crystal, symmetry, case, method, result, observed
LiCsSO₄, Pnma, -, r2SCAN, a-axis length 8.661 Å; unit cell dimension b 5.458 Å; cell parameter along the c axis 9.562 Å, "a = 8.809, b = 5.449, c = 9.444 Å (diffraction, on the paper's own axes)"
Pd₅Pt₄, I4/mmm, at 4 gigapascals, r2SCAN, a-axis length 9.913 Å; cell parameter along the c axis 2.748 Å; theoretical density 16.14 g/cc; ⟨dNN⟩ 2.701 Å; shortest bond length from Pd to its first coordination sphere 2.701 Å; first-shell Pd bond distance (max.) 2.748 Å, -